At the r²SCAN level, In7Sr2Ge (P-4m2) shows a theoretical band gap of 0.00 eV.
At the r²SCAN level, AuIr2Mg3La3 (P-62m) shows an absorption of a small sphere in water (400 to 700 nm) of 17 μm²/μm³ and an absorption of a small sphere in water (700 to 1350 nm) of 5.3 μm²/μm³.
At the r²SCAN level, Fe2WV3 (Cmmm) shows a bulk modulus of 161 GPa.
According to r2SCAN+rVV10, HgBi4S7 (Cm) has an energy above hull of 24 meV/atom, a cohesive energy of 3.11 eV/atom, a density of 6.89 g/cm³ and a formation energy with spin-orbit coupling of -0.297 eV/atom.
According to r²SCAN, Al2Ga3Ti3 (Pmmm) has a shear modulus of 81.2 GPa, a Young's modulus of 198 GPa, a Poisson ratio of 0.22, a density of 5.42 g/cm³, a hydrostatic bulk modulus of 118 GPa and a universal anisotropy index of 0.15.
Measurements on Cu2SrO2 (I41/amd) find a band gap of 3.3 eV. At the MS2 level, Cu2SrO2 (I4_1/amd) shows a theoretical band gap of 1.81 eV.
At the r²SCAN level, jeppeite (potassium hexatitanate) shows a formation energy of -3.20 eV/atom.
According to r2SCAN+U shifted to the HSE06 gap, Ni2Mn3CrP6O24 (P1) has a refractive index at 589 nm (at 48° from a) of 2.05, a refractive index at 589 nm (at 56° from b) of 2.25 and a refractive index at 589 nm (at 7° from c) of 2.26.
At the r²SCAN level, Sn2Rh2La (P4/nmm) shows a resistivity at 300 K (a) of 32 μΩ cm and a resistivity at 300 K (c) of 110 μΩ cm.
At the r²SCAN level, Pd8Zn2As (Immm) shows an interband ε2 (3 eV) of 11 and an interband ε2 (5 eV) of 5.4.
According to r²SCAN, Al3MoZr2 (R-3m) has an interband ε2 (0.5 eV) of 63, an interband ε2 (0.75 eV) of 60, an interband ε2 (1 eV) of 34, an interband ε2 (1.25 eV) of 31, an interband ε2 (1.5 eV) of 24 and an interband ε2 (2 eV) of 19.
According to r2SCAN shifted to the HSE06 gap, PbIrNaH6 (F-43m) has a refractive index at long wavelengths of 2.28, an electronic permittivity of 5.19, a refractive index at 589 nm of 2.38, a Abbe number of 17, an onset of direct absorption at 1 per μm of 3.07 eV and a theoretical onset above band gap of 0.13 eV.
According to r2SCAN + spin-orbit coupling, MgCoNi (Imma) has an orbital moments (spins along c, Co) of 0.077 μB and an orbital moments (spins along c, Ni) of 0.033 μB.
According to rVV10, Ni2HfGe2 (I4/mmm) has a formation energy of -0.35 eV/atom.
At the GFN1-xTB (tight binding) level, Ga5AlN6 (R3) shows a lowest optical phonon at the zone centre (negative if imaginary) of 99.24 cm⁻¹.
At the HSE level, Y3Ge6N11 (P4bm) shows a formation energy of -0.57 eV/atom.